DFT results

Ga(010)/Re-terminated ReB$_2$(0001) by r2SCAN+rVV10 => work of separation 3.19 J/m², contact angle 0 degrees, spacing 2.07 Å
CuAu$_2$F$_8$ [P2$_1$/c] by DFT (r2SCAN) => shear modulus 14.8 GPa, Young's modulus 38.0 GPa, Poisson ratio 0.29, density 6.69 g/cm³, hydrostatic bulk modulus 24.0 GPa, universal anisotropy index 2.6
Fe$_3$CoNi$_2$ [C2/m] by DFT (PBEsol) => net moment 1.69 μB per atom
Sr$_2$Au$_3$Ga$_4$Al [P-4m2] by DFT (r2SCAN) => mean Bader basin volume (Sr) 18.8 Å³, mean Bader basin volume (Au) 27.7 Å³, mean Bader basin volume (Ga) 19.1 Å³, mean Bader basin volume (Al) 14.3 Å³
MoCuAl$_4$ [P4/mmm] by DFT (PBEsol) => calculated band gap 0.00 eV
CsBC$_2$F$_8$ [P2$_1$/m] by DFT (r2SCAN) => energy of formation -2.16 eV per atom
FrCmTe$_4$ [P4/nbm] by hybrid DFT (HSE06) => calculated band gap 0.83 eV
Ta$_3$W$_2$Cr [Cmmm] by DFT (r2SCAN) => states at the Fermi level 0.74 per eV per atom
NaAlP2S6 [Fdd2] by DFT (r2SCAN) (remark: without LO-TO splitting) => top optical phonon 620 cm⁻¹
RbPaAs$_2$ [R-3m] by hybrid DFT (HSE06) => calculated band gap 1.92 eV
BaMgBiSb [I4/mmm] by r2SCAN+rVV10 => states at the Fermi level 0.16 per eV per atom
TaGe [Cmmm] by BLYP => volume 20.7 Å³ per atom
HfNb$_2$Mo [P4/mmm] by DFT (r2SCAN) => reflectance (450 nm) 57 %, reflectance (550 nm) 58 %, reflectance (633 nm) 61 %, reflectance (650 nm) 62 %
amorphous Zr60Ta40 oxide by r2SCAN+rVV10 (remark: a learned potential made the glass) => electronic dielectric constant 4.66, static dielectric constant 22.8
CoPt5 [Amm2], Ni substituting for Pt (site 3 of 5), 1 in 30 by MACE-MPA-0 (machine-learned potential) => substitution energy -0.27 eV
B2 MnPd, biaxially strained by -2.4% in the (001) plane by hybrid DFT (HSE06) (remark: not the ground state) => net moment 2.39 μB per atom
Ti$_3$NiIr$_2$In$_2$Al [Amm2] by DFT (r2SCAN) => elastic constant (C11) 241 GPa, elastic constant (C12) 92.6 GPa, elastic constant (C13) 122 GPa, elastic constant (C22) 292 GPa, elastic constant (C23) 132 GPa, elastic constant (C33) 280 GPa
triclinic AsBr₅Cl₆ [P1̄] by r2SCAN+rVV10 => electrons per atom (filled shells, As 4s) 1.4, band centre from the valence band top (filled shells, As 4s) -12.65 eV, electrons per atom (filled shells, As 4p) 2.4, electrons per atom (filled shells, Br 4p) 4.9, band centre from the valence band top (filled shells, Br 4p) -2.18 eV, electrons per atom (filled shells, Cl 3p) 5.3
Ni$_2$CuIn$_4$ [I4/mmm] by hybrid DFT (HSE06) => energy of formation -0.12 eV per atom
HfSn(PO4)2 [C2/m] by r2SCAN shifted to the HSE06 gap => refractive index at long wavelengths 1.83, electronic permittivity 3.33, refractive index at 589 nm 1.86, birefringence at long wavelengths 0.069, birefringence at 589 nm 0.073, Abbe number 34
La$_5$Ir$_2$Zn$_5$ [C2/m] by DFT (r2SCAN) => shear modulus 11.1 GPa, Young's modulus 31.4 GPa, Poisson ratio 0.41, density 7.81 g/cm³, hydrostatic bulk modulus 55.8 GPa, universal anisotropy index 2.3
Ra$_2$UO$_4$ [Pbam] by r2SCAN+U => volume 19.8 Å³ per atom
Ag$_2$CuBrCl$_2$ [Cmc2$_1$] by r2SCAN+rVV10 => electrons per atom (filled shells, Cl 3p) 5.6, band centre from the valence band top (filled shells, Cl 3p) -3.88 eV
MgIn2SnAs4 [I-42m], V on Sn's site by r2SCAN+rVV10 with HSE06 band edges => zero phonon line (hole capture at charge -1) 0.53 eV, relaxation energy (hole capture at charge -1) 0.12 eV, mean phonon energy (hole capture at charge -1) 26 meV, lower bound on the Huang Rhys factor (hole capture at charge -1) 4.5, classical barrier to nonradiative capture (hole capture at charge -1) 0.37 eV, emission peak if radiative (hole capture at charge -1) 0.41 eV
Fe$_3$Co$_2$Rh$_3$ [R-3m] by DFT (r2SCAN) => bulk modulus 211 GPa
BiAlTeO$_6$ [P-31c], conduction-band electrons by r2SCAN+SOC => highest power factor over relaxation time (300 K) 6.4 ×10¹⁰ W/(m K² s), highest power factor over relaxation time (600 K) 17 ×10¹⁰ W/(m K² s), highest power factor over relaxation time (900 K) 24 ×10¹⁰ W/(m K² s)
PbCd2SSe2 [Cm] by optB86b-vdW (remark: doubtful: it includes the strain energy of another functional's geometry) => energy of formation -0.49 eV per atom
zinc-blende indium antimonide [F-43m] by vdW-DF-cx => isotropic shear modulus 19.7 GPa, isotropic Young's modulus 51.0 GPa, isotropic Poisson's ratio 0.295, elastic constant C11 58.8 GPa, elastic constant C12 33.0 GPa, elastic constant C13 33.0 GPa [experiment: shear modulus 24.2 GPa (zincblende, isotropic polycrystal average), Young's modulus 61.9 GPa (zincblende, isotropic polycrystal average), Poisson's ratio 0.298 (isotropic average of measured elastic constants), C11 66.69 GPa (single crystal, 300 K), C12 36.7 GPa (zincblende, 298 K)]
Li4Be3(PO4)3Cl [P-43n], at 300 K by DFT (r2SCAN) => lattice thermal conductivity 15 W/(m K), isotopically pure lattice thermal conductivity 15 W/(m K), lattice thermal conductivity in 100 nm grains 6.7 W/(m K), lattice thermal diffusivity 6.6 mm²/s, isochoric heat capacity 2.26 MJ/(m³ K), heat capacity weighted anharmonic linewidth percent of frequency 0.99
Ca$_2$YSe$_3$ [P-3m1] by r2SCAN+rVV10 => mean Bader basin volume (Ca) 13.6 Å³, mean Bader basin volume (Y) 16.2 Å³, mean Bader basin volume (Se) 35.1 Å³
AmI$_2$·2H$_2$O [C2/c] by DFT (r2SCAN) => volume 17.7 Å³ per atom
C$_{15}$H$_9$Cl$_2$NO$_3$ [P-1] by r2SCAN+rVV10 => field gradient Vzz (N) -2.45 ×10²¹ V/m², field gradient's asymmetry (N) 0.06, quadrupole coupling size (N) 1.21 MHz, highest NQR line (N) 0.928 MHz